compound & space group & case & method & remark & net magnetization [Bohr magnetons per atom] & measured \\
\hline
Pd6CeCa5 & No. 38 & - & r2SCAN meta-GGA & the magnetic order is undecided & 0.09 & - \\
Al3Os2TcGe2 & No. 123 & - & r2SCAN meta-GGA & - & 0.00 & - \\
SnMnTeO6 & No. 150 & - & r2SCAN+U & - & 0.19 & saturation moment per atom = 0.5444 μB (chiral trigonal, MnSb2O6 type, powder, 2.5 K, pulsed-field magnetisation) \\
TiSmGe(100) & No. 139 & 6.0 Å thick film & DFT (PBEsol) & - & 2.25 & - \\
Sc2Al2Te5 & P63/mmc & - & r2SCAN+D4 & - & 0.00 & - \\
Sn2CoTa6 & No. 189 & - & r2SCAN meta-GGA & - & 0.00 & - \\
PbAgNa2F8 & No. 65 & - & r2SCAN meta-GGA & - & 0.00 & - \\
Mg22ScY3Ca3 & No. 160 & - & r2SCAN meta-GGA & - & 0.00 & - \\